How well do first-principles methods describe takedaite (Ca3(BO3)2)?

Formation energy: lab: -3429.1 kJ/mol, or -3.2309 eV/atom (formation enthalpy, 298 K); -3420 kJ/mol, or -3.222 eV/atom (formation enthalpy, 298 K); -3424.6 kJ/mol, or -3.2267 eV/atom (formation enthalpy, 298 K); -3421.3 kJ/mol, or -3.2235 eV/atom (formation enthalpy, 298 K) | calculated: r2SCAN0 -3.18 eV/atom; r2SCANh -3.161 eV/atom; r2SCAN+rVV10 -3.195 eV/atom; r2SCAN meta-GGA -3.146 eV/atom; PBE0 -3.01 eV/atom
Density: lab: 3.1 g/cm³ (takedaite, measured specific gravity) | calculated: PBE0 3.09 g/cm³; r2SCANh 3.14 g/cm³; r2SCAN0 3.16 g/cm³; r2SCAN+rVV10 3.17 g/cm³; r2SCAN meta-GGA 3.12 g/cm³
Volume: lab: 11.59 Å³/atom (diffraction); 11.60 Å³/atom (diffraction) | calculated: r2SCAN0 11.37 Å³/atom; r2SCAN+rVV10 11.33 Å³/atom; r2SCANh 11.45 Å³/atom; r2SCAN meta-GGA 11.49 Å³/atom; PBE0 11.61 Å³/atom
Heat capacity at 300 K: lab: 187.9 J/(mol K) (heat capacity, 298 K) | calculated: PBEsol, quasi-harmonic to first order, at constant pressure, with the electrons' part, if any 193.6 J/(K mol Ca3(BO3)2); r2SCAN, quasi-harmonic to first order, at constant pressure, with the electrons' part, if any 190.3 J/(K mol Ca3(BO3)2)